Calculated properties

DFT-HSE06 predicts that RbScSe₂O₆ (P6₃mc) has a theoretical smallest direct gap of 5.95 eV and a theoretical energy gap including spin-orbit interaction of 5.93 eV. In experiments on RbScSe2O6 (P63mc), the optical gap is 4.9 eV (298 K, UV-vis diffuse reflectance).

DFT-HSE06 predicts that C₁₈H₂₄CuN₆O₆ (P1̄) has a theoretical smallest direct gap of 3.56 eV.

optB88-vdW predicts that karrooite (magnesium dititanate) has a theoretical smallest direct gap of 2.85 eV. Measurements on MgTi2O5 (Cmcm) find a band gap of 3.4 eV (pseudobrookite).

DFT-HSE06 predicts that SiC (C2/c) has a theoretical smallest direct gap of 3.25 eV and a density ρ of 3.19 g cm⁻³. In experiments on SiC (cubic, F-43m), the smallest direct gap is 6.0 eV (300 K). In experiments on SiC (phase not stated), the density is 3.22 g/cm³ (true density).